Computed values

Crystal  Space group  System  experimental value  Functional  Remark  Result
trigonal Th$_3$Ga$_3$CsTe$_3$  P-31m  -  -  r2SCAN+rVV10  -  shear modulus G 22 GPa; E-modulus 56 GPa
In0.75Al1.25O3  R-3c  random alloy  -  r2SCAN  -  mean atomic volume 10.0 Å³/atom
monoclinic TaGaSrO$_5$  C2/c  at T = 300 K  -  r2SCAN  -  lattice thermal conductivity along the a axis 4.3 W/(m K); lattice thermal conductivity κ$_l$ in the b direction 3.0 W/(m K); lattice thermal conductivity κ$_l$ in the c direction 4.2 W/(m K)
monoclinic ZnNa$_2$O$_2$  P2$_1$/c  -  -  r2SCAN  without LO-TO splitting  highest optical phonon frequency at Γ 607 cm^-1
monoclinic SnCdAg$_2$S$_4$  Pc  positive charge carriers (holes)  -  HSE06 with spin–orbit coupling  -  S (300 K, doping 1e+18 cm⁻³) 570 μV K⁻¹; S (300 K, doping 1e+19 cm⁻³) 375 μV K⁻¹; S (300 K, doping 1e+20 cm⁻³) 196 μV K⁻¹; S (300 K, doping 1e+21 cm⁻³) 70 μV K⁻¹
ferroelectric orthorhombic HfO$_2$  -  Zr-La pair (Zr$_{\mathrm{Hf}}$–La$_{\mathrm{Hf}}$)  -  HSE06  -  net spin moment at charge 0 1 Bohr magnetons; net spin moment at charge -1 0 Bohr magnetons
tetragonal Mo$_5$Si$_3$  -  -  formation enthalpy -309.8 kJ/mol (tetragonal)  optB86b-vdW  -  ΔE$_f$ -0.38 eV per atom
triclinic TiMnRbS$_3$  P-1  -  -  r2SCAN  -  energy above the convex hull 56 meV per atom; cohesive energy of the solid 4.35 eV per atom; volumetric mass density 3.47 g/cc
orthorhombic VMo$_3$S$_8$  Imm2  -  -  PET-OMAD-S (machine-learned potential)  doubtful: it includes the strain energy of another functional's geometry  ΔE$_f$ -0.98 eV per atom
HfZrTiNi3PdAs4  Pm  -  -  HSE06  -  theoretical energy gap including spin-orbit interaction 0.00 eV
cubic Co$_4$IrTa  F-43m  -  -  r2SCAN  -  net spin moment 1.25 μ_B/atom
K2TeS3  P21/c  at 300 K  -  r2SCAN+rVV10  -  intragrain lattice thermal conductivity along a for a grain size of 100 nm 0.97 W/(m K); κ$_L$ along b in a single 100 nm grain 0.51 W/(m K); phonon thermal conductivity in the c direction inside one 100 nm grain 0.70 W/(m K)
tetragonal Ni$_2$ScB$_2$  I4/mmm  -  -  r2SCAN with spin–orbit coupling  -  magnetic polarization J (spin only) 0.07 T
monoclinic Al$_3$Pd$_2$La$_2$  C2/m  -  -  r2SCAN  -  ħω_p 3.78 eV; square root of the mean-square Fermi velocity 4.33 ×10⁵ m/s; ρ$_{0λ}$ product 16.0 ×10⁻¹⁶ Ω m²; ω$_p$,min 3.24 eV; ħω_p (max) 4.19 eV; best-axis ρλ 14.1 ×10⁻¹⁶ Ω m²
rhombohedral SrLi$_4$Sb$_2$  R-3m  applied [1-100]–[0001] shear of +4.5%  -  PET-OMat-S (machine-learned potential)  -  lowest optical phonon frequency at Γ (imaginary shown as negative) 62.70 cm^-1
cubic Laves phase Ir$_2$Ho  -  -  volume 17.51 Å³/atom (diffraction)  BLYP  -  mean atomic volume 18.8 Å³/atom
tetragonal Sn$_5$IrBa  P4/mmm  -  -  r2SCAN  -  L* value 81; CIELAB red-green coordinate a* -1; CIE b* 0.00; C* (CIELAB color) 1
YTiSb  P4/nmm  -  -  PBEsol  -  density of electronic states g(E) within roughly 0.2 eV on either side of the Fermi level 0.999 states/eV per atom; modulus of rigidity (Hill average) 47.54 GPa; Hill-averaged Young's modulus 122.0 GPa; elastic stiffness coefficient c$_{11}$ 128.6 GPa; elastic stiffness coefficient c$_{12}$ 82.71 GPa; elastic stiffness coefficient c$_{13}$ 64.35 GPa
monoclinic Mo$_2$W$_3$Ta$_2$  C2/m  -  -  r2SCAN  -  reflectance (λ = 450 nm) 54 %; reflectance (λ = 550 nm) 55 %; reflectance (λ = 633 nm) 58 %; reflectance (λ = 650 nm) 59 %
zinc-blende MgTe  -  positive charge carriers (holes)  -  HSE06 with spin–orbit coupling  -  S (300 K, doping 1e+18 cm⁻³) 543 μV K⁻¹; S (300 K, doping 1e+19 cm⁻³) 346 μV K⁻¹; S (300 K, doping 1e+20 cm⁻³) 164 μV K⁻¹; S (300 K, doping 1e+21 cm⁻³) 51 μV K⁻¹
Sc6NiZn5  Cmmm  -  -  r2SCAN  -  absorptive part of the interband relative permittivity at 3 eV 11; absorptive part of the interband relative permittivity at 5 eV 7.7
monoclinic Th$_2$Tl$_3$NaTe$_6$  C2/m  -  -  r2SCAN+rVV10  -  energy above the convex hull 3 meV per atom; cohesive energy of the solid 4.02 eV per atom; volumetric mass density 7.16 g/cc; ΔE$_f$ with SOC -0.995 eV per atom
triclinic C$_{17}$H$_{19}$ClN$_2$O  P-1  -  -  r2SCAN+rVV10  -  ΔE$_f$ -0.09 eV per atom
rhombohedral Ga$_4$RhNi$_2$La  R-3m  -  -  r2SCAN  -  L* value 76; CIELAB red-green coordinate a* 2; CIE b* -1; C* (CIELAB color) 2